When tetragonal Au$_2$AgGe (P4/mmm) is calculated with DFT (r2SCAN), the V$_{zz}$(Ag) is 2.67 ×10²¹ V/m², the EFG asymmetry (Ag) is 0.00, the V$_{zz}$(Ge) is -5.27 ×10²¹ V/m², the EFG asymmetry (Ge) is 0.00, the Ge NQCC (absolute value) is 25.0 MHz and the max. NQR freq. (Ge) is 4.16 MHz.

We ran hybrid DFT (HSE06) on monoclinic Na$_2$Bi$_4$O$_7$ (C2/c) and found that its calculated E$_{gap}$ is 3.79 eV.

When Amm2 KNbO3(010) on I-42d CuInS2(110) is calculated with r2SCAN+rVV10, the work per unit area to separate the interface into two free surfaces is 0.996 J/m^2, the smallest cross-interface atomic separation is 2.23 Å and the interface dipole (ID) is -0.731 eV.

When TlCaTiCl6 (C2/c) is calculated with r2SCAN+U+rVV10, the valence band effective density of states N$_v$ at room temperature is 3.5e+20 cm⁻³, the spacing between the uppermost valence band and the next one of like spin is 0.00 eV and the separation of the valence-band edges of the two spin channels is 0.91 eV.

In the lab, Bi12GeO20 (I23) shows a shear modulus of 32 GPa, a Young's modulus of 82 GPa, a Poisson's ratio of 0.28, a C11 of 128 GPa (single crystal, 300 K) and a C12 of 30.5 GPa (single crystal, constant electric field). We ran r2SCAN0 on Bi12GeO20 (I23) and found that its G (polycrystalline average) is 32.9 GPa, its isotropic modulus of elasticity E is 84.7 GPa, its isotropic Poisson's ratio is 0.286, its elastic stiffness constant C$_{11}$ is 137 GPa, its elastic stiffness constant C$_{12}$ is 30.6 GPa and its elastic stiffness constant C$_{13}$ is 30.6 GPa.

We ran r2SCAN with HSE06 band edges on N replacing O in orthorhombic Li$_4$Ca(BO$_3$)$_2$ (Pnnm) (4g site at (0.25, 0.86, 0), under growth conditions most favorable to the defect) and found that its formation energy in the +2 charge state with the Fermi level at the valence band maximum is 1.86 eV, its formation energy in the +1 charge state with the Fermi level at the valence band maximum is 1.35 eV, its formation energy in the 0 charge state with the Fermi level at the valence band maximum is 2.13 eV and its formation energy in the -1 charge state with the Fermi level at the valence band maximum is 5.35 eV.

We ran DFT (r2SCAN) on monoclinic TiTa (P2$_1$/m) and found that its volume per atom is 17.6 Å³ per atom.

We ran hybrid DFT (HSE06) on Pt6Zn2N (P4/mmm) and found that its E$_{form}$ is -0.05 eV per atom.

We ran DFT (r2SCAN) on cubic Ba$_2$PtHfO$_6$ (Fm-3m) and found that its E$_{form}$ is -2.70 eV per atom.

We ran hybrid DFT (HSE06) on rhombohedral La$_2$TiInO$_6$ (R-3) and found that its calculated density is 6.760 g/cc, its avg. NN distance r$_{NN}$ is 2.115 Å, its unit cell dimension a is 5.809 Å, its c is 13.53 Å and its mean distance between the titanium site and the 6 closest atoms is 2.041 Å.

We ran DFT (r2SCAN) on Gd4Ni13C4 (Cmmm) and found that its incompressibility is 167 GPa.

When rhombohedral In$_4$Al$_3$N$_2$P$_5$ (R3m) is calculated with DFT (r2SCAN), the calculated E$_{gap}$ is 0.00 eV.

When spinel CdIn$_2$O$_4$ is calculated with DFT (r2SCAN), the max. phonon frequency is 602 cm⁻¹, the phonon band center is 309 cm⁻¹, the Debye temperature from the mean phonon frequency is 593 K, the largest phonon DOS gap is 13 cm⁻¹, the zero-point energy correction is 57.4 meV/atom and the specific heat capacity at constant volume c$_V$ (T = 298 K) is 0.348 kJ/(kg K).

When sulvanite-type Cu$_3$TaTe$_4$ (100)/monoclinic Ga$_2$O$_3$ (100) is calculated with r2SCAN+rVV10, the smallest cross-interface atomic separation is 1.95 Å.

We ran hybrid DFT (HSE06) on tetragonal CaY$_2$Si$_2$ (P4/mbm) and found that its calculated E$_{gap}$ is 0.00 eV.

Measurements on ScN (Fm-3m) find an electronic permittivity of 8.3 (film, spectroscopic ellipsometry). When cubic ScN (Fm-3m) is calculated with DFT (r2SCAN) (remark: a coarse k-mesh leaves it low), the high-frequency dielectric constant is 10.0.

We ran DFT (r2SCAN) on Y2MgPt4Si3 (P-4m2) and found that its average net Bader charge per Y atom is 1.83 e, its average net Bader charge per Mg atom is 1.58 e, its average net Bader charge per Pt atom is -1.85 e and its average net Bader charge per Si atom is 0.72 e.

When electrons in Pd5InP (P4/mmm) is calculated with r2SCAN with spin–orbit coupling (remark: The undoped crystal's own electrons and holes change the coefficient by 10 μV/K or more up to 10²¹ per cm³ at 300 K, up to 10²¹ at 600 K and up to 10²¹ at 900 K, and the second set's often at heavier doping and lower temperature too. Those values hang on the overlap, and on giving electrons and holes the same relaxation time. r2SCAN can close a real gap), the S at carrier concentration 1e+18 cm⁻³ and T = 600 K is -3 μV K⁻¹, the S at carrier concentration 1e+19 cm⁻³ and T = 600 K is -3 μV K⁻¹, the S at carrier concentration 1e+20 cm⁻³ and T = 600 K is -3 μV K⁻¹ and the S at carrier concentration 1e+21 cm⁻³ and T = 600 K is -5 μV K⁻¹.

Experimentally, Na3Sb (P63/mmc) has a band gap of 1.1 eV (hexagonal, Na3As type, n-type). When hexagonal Na$_3$Sb (P6$_3$/mmc) is calculated with optB86b-vdW, the calculated minimum direct energy gap is 0.47 eV.

We ran r2SCAN with HSE06 band edges on Mg replacing Y in monoclinic Ba$_2$Y$_2$O$_5$ (C2/m) (Δμ at the growth limit of lowest defect ΔH$_f$) and found that its formation energy in the +1 charge state with the Fermi level at the valence band maximum is 1.03 eV, its formation energy in the 0 charge state with the Fermi level at the valence band maximum is 1.83 eV and its formation energy in the -1 charge state with the Fermi level at the valence band maximum is 2.84 eV.

When tetragonal Sc$_4$HfAg$_3$ (P4/mmm) is calculated with DFT (r2SCAN), the incompressibility is 85 GPa.

When hexagonal Cr$_2$AlB (P6$_3$/mmc) (under uniaxial strain of -1.6% in the [11-20] direction) is calculated with hybrid DFT (HSE06), the volume per atom is 11.0 Å³ per atom.

We ran hybrid DFT (HSE06) on monoclinic EuAsO$_3$ (P2$_1$/m) and found that its calculated E$_{gap}$ is 0.17 eV.

We ran DFT (r2SCAN) on La3P2Se (C2/m) and found that its volume per atom is 28.1 Å³ per atom.